Crystal  Space group  Method  Volume [Å³ per atom]  experiment
Sr₂₄W₈PN₃₁  Cm  r2SCANh  19.7  -
TiNiGa  P-6m2  r²SCAN  13.8  TiNiGa (P-62m): volume 14.08 Å³/atom (diffraction)
Sr₃GeO  Imma  PBEsol  25.0  Sr3GeO (Pnma): volume 25.73 Å³/atom (diffraction)
KYbSiS4  P21  PBE+D3  23.6  volume 24.10 Å³/atom (298 K, diffraction)
ErTl  Pm-3m  r²SCAN  26.1  volume 25.64 Å³/atom (diffraction)
ScCrV₃MoO₉  P3̄  HSE06  10.5  -
Na2BeTiS4  I-4  r²SCAN  22.1  -
ZrRhGa₄  Cmcm  r²SCAN  16.6  -